According to HSE06 hybrid DFT, monoclinic AuInTe4 (C2/m) (ε_biax = -1.5% in the (001) plane) has a volume of 30.6 A^3/atom.

At the Boltzmann equation in r2SCAN+rVV10 level, orthorhombic LiMgS3Tm (Imm2) (temperature: 300) shows an isotropically averaged lattice contribution to the thermal conductivity at 300 K (vdW-corrected r2SCAN) of 3.8 W m-1 K-1, a 300 K lattice thermal conductivity (LTC) in the lowest-κ direction from r2SCAN Boltzmann transport calculations of 2.13 W m-1 K-1, a max-to-min anisotropy ratio of the phonon thermal conductivity at 300 K from r²SCAN BTE calculations of 2.19, a mean phonon Γ/ω at 300 K (r2SCAN BTE) of 4.33 % and a fractional contribution of intermode tunnelling to κ_ph at T = 300 K from the phonon Boltzmann equation in r2SCAN of 6.32 %.

At the strained cells' levels (r2SCAN, without spin-orbit coupling) level, orthorhombic InS3Sb (Pnma) shows a hole deformation potential of 1.9 eV.

At the DD-RSH-CAM level, H at an interstitial site (H_i) in zircon O4ScV (remark: further charges may be stable) shows an emission FWHM at 300 K for hole capture in charge state 0 of 0.85 eV.

According to r2SCAN+rVV10, Ba2GeTe5 (Cm) (at 300 K) has a cubic force at classical thermal amplitudes (% of harmonic) of 24, a four-phonon percentage of the total scattering rate of heat-carrying phonons of 16 and a percentage contribution of tunneling to thermal conductivity of 33.

According to r2SCAN+rVV10, monoclinic C10H6Cl4CuI2N2 (C2/m) has a magnetic moment per atom of 0.00 μ_B/atom.

According to r2SCAN meta-GGA, rhombohedral Ga4LaNi2Rh (R-3m) (remark: metallic, and in good metals electrons carry most of the heat) has a B/G of 2.11, a v_l of 4.78 km s⁻¹, a shear wave velocity of 2.58 km s⁻¹, an average acoustic velocity of 2.88 km s⁻¹, a Debye temperature θ_D of 335 K and a κ_ph,min of 0.85 W m-1 K-1.

At the r2SCAN+rVV10 level, the cubic SrTiO3(100)/orthorhombic SrBi2Ta2O9(100) interface shows a shortest film–substrate distance of 1.94 angstrom and an interfacial dipole energy of -1.34 eV.

At the r2SCAN meta-GGA level, AgHgSF (Pmma) shows a calculated direct band gap with SOC of 1.35 eV.

According to r2SCAN meta-GGA, CuPdSe2 (C2/m) has a volume of 20.0 A^3/atom.

At the r2SCAN+rVV10 level, C28H34 (P-1) shows a B/G of 2.81, a v_l of 3.81 km s⁻¹, a shear wave velocity of 1.87 km s⁻¹, an average acoustic velocity of 2.10 km s⁻¹, a Debye temperature θ_D of 308 K and a κ_ph,min of 1.0 W m-1 K-1.

At the r2SCAN meta-GGA level, the 99Ru Mössbauer spectrum of cubic GaMoRu2 (Fm-3m) shows an isomer shift at Ru nuclei with respect to a metallic Ru absorber of -0.35 mm/s, a Mössbauer quadrupole coupling of ruthenium of 0.02 mm/s, a Ru-site V_zz of 0.24 ×10²¹ V/m² and a η of the EFG at Ru of 0.00.

At the DFT-LDA level, rhombohedral Ge5Te6 (R-3m) shows a calculated bandgap energy of 0.00 eV.

According to r2SCAN meta-GGA, trigonal CoH6K2Li (P-3m1) has an occupation n_3p per K atom of 6.0, an occupied K 3p band center relative to the valence band maximum of -13.33 eV, an occupation n_3d per Co atom of 8.0, an occupied Co 3d band center relative to the valence band maximum of -0.64 eV, an occupation n_1s per H atom of 1.4 and an occupied H 1s band center relative to the valence band maximum of -2.49 eV.

At the r2SCAN meta-GGA level, rhombohedral AlB4N3P2 (R3m) (ε_biax = -2% in the (0001) plane) shows a lowest Γ-point phonon frequency excluding acoustic modes (imaginary reported as negative) of 162.4 1/cm.

At the r2SCAN+rVV10 level, La4GaSeS2 (P2/m) shows a partial DOS of La 5d states at E_F per eV and La atom of 0.62, a partial DOS of La 4f states at E_F per eV and La atom of 0.13, a partial DOS of Ga 4s states at E_F per eV and Ga atom of 0.003, a partial DOS of Ga 4p states at E_F per eV and Ga atom of 0.61, a partial DOS of Se 4p states at E_F per eV and Se atom of 0.058 and a partial DOS of S 3p states at E_F per eV and S atom of 0.065.

At the r2SCAN meta-GGA level, tetragonal Hg2In4Sn3 (I4/mmm) shows a crystal density of 8.54 g cm⁻³, a formation energy with respect to competing phases of 107 meV/atom, an atomization energy per atom of 2.16 eV atom⁻¹ and a N(E_F) of 0.43 per eV per atom.

At the B1WC level, N (P21) (at 2 GPa) shows a calculated bandgap energy of 8.41 eV. When N2 (Pa-3) is measured, the optical gap is 8.5 eV (film, 6 K, VUV absorption).

At the r2SCAN meta-GGA level, cubic InSe8Ti4 (F-43m) shows a crystal density of 5.13 g cm⁻³.

At the PET-MAD-S 1.6 (machine-learned potential) level, rhombohedral Ag2BiCl6Na (R3) (at p = 6 GPa) shows a volume of 22.2 A^3/atom.

According to r2SCAN with HSE06 band edges, Mg replacing Ga (Mg_Ga) in cubic Ga5O12Y3 (Ia-3d) (16a position with (x, y, z) = (0, 0, 0)) (remark: further charges may be stable) has a no-phonon line energy for electron trapping by the defect in charge state 0 of 4.23 eV, an E_rel (e⁻ capture at q = 0) of 1.15 eV, a ⟨ħω⟩ (e⁻ capture, initial q = 0) of 53 meV, a lower-bound Huang-Rhys factor for capture of an electron by the defect with charge 0 of 21.6, a classical barrier height E_b for radiationless electron capture at defect charge 0 of 2.06 eV and a luminescence band maximum for radiative capture of an electron by the defect with charge 0 of 3.08 eV.

At the r2SCAN+rVV10 level, monoclinic GaLa4SSe2 (P2/m) shows a bandwidth of hyperbolic dispersion of 0.00 eV and a mean interband ε″ (800–2500 nm) of 19.

According to HSE06 hybrid DFT, trigonal Na2Se2Sr (P-3m1) (ε_biax = -2% in the (11-20) plane) has a strain perpendicular to the (11-20) plane of 1.451 %.

According to r2SCAN meta-GGA, IrBiP (P21/c) has a conduction-band density-of-states effective mass of 0.98 m₀, a N_c at 300 K of 2.4e+19 per cm³, an energy separation between the two lowest conduction bands of 0.00 eV, an effective mass of a hole (m*_h) of 0.39 m₀, a hole DOS mass m_dh of 0.97 m₀ and a valence-band effective DOS at 300 K of 2.4e+19 per cm³.

At the r2SCAN+rVV10 level, GeTeCl2 (Pnna) shows a formation energy from the elements of -0.70 eV atom⁻¹.

According to r2SCAN+rVV10, Ba4Ga2O (P21/m) (remark: elastically unstable) has a crystal density of 4.65 g cm⁻³.

According to r2SCAN+rVV10, amorphous Si95Ti5 oxide (remark: a learned potential made the glass; the cells have voids) has a volumetric mass density of 2.24 g cm⁻³.

At the r2SCAN meta-GGA level, orthorhombic Al4MgNi (Pmma) shows an imaginary dielectric function ε_2 (interband only) at 0.5 eV of 35, an imaginary dielectric function ε_2 (interband only) at 0.75 eV of 45, an imaginary dielectric function ε_2 (interband only) at 1 eV of 52, an imaginary dielectric function ε_2 (interband only) at 1.25 eV of 42, an imaginary dielectric function ε_2 (interband only) at 1.5 eV of 40 and an imaginary dielectric function ε_2 (interband only) at 2 eV of 40.

At the r2SCAN+U level, tetragonal MoNb2O3 (P4/mmm) shows a crystal density of 7.37 g cm⁻³, a formation energy with respect to competing phases of 285 meV/atom and a N(E_F) of 0.28 per eV per atom.

According to HSE06 hybrid DFT, orthorhombic CNb2 (Pnnm) has a volume of 13.8 A^3/atom.

According to SCAN, orthorhombic ordered CaMgAu2Al0.5Ga0.5 (C222) (remark: doubtful) has a density of electronic states g(E) within roughly 0.2 eV on either side of the Fermi level of 0.421 states/eV per atom.

At the HSE06 + SOC level, wurtzite InAs (P63mc) shows an intrinsic conductivity per unit relaxation time (σ/τ) at T = 300 K of 0.00074 ×10¹⁸ per Ω m s, an intrinsic conductivity per unit relaxation time (σ/τ) at T = 600 K of 0.073 ×10¹⁸ per Ω m s and an intrinsic conductivity per unit relaxation time (σ/τ) at T = 900 K of 0.40 ×10¹⁸ per Ω m s.